DFT results

ZrNi15Sn4 [P4/mmm], (113) surface, no spin | r2SCAN meta-GGA | work function 4.51 eV
TiCl$_3$ [P$\bar{1}$] | r²SCAN+U+rVV10 | bulk modulus B 18 GPa
K$_2$SnF$_6$ [P4$_2$/mnm] | r2SCAN meta-GGA | number of electrons in occupied 2p states per F atom 5.7 | occupied F 2p band center relative to the valence band maximum -0.93 eV
CoS$_2$ [Pa$\bar{3}$] | r²SCAN+D3 | spin magnetic moment μ$_S$ on the cobalt atom 1.03 μ_B; vs measured: ordered moment 0.9 μB (pyrite, for Co, 2 K)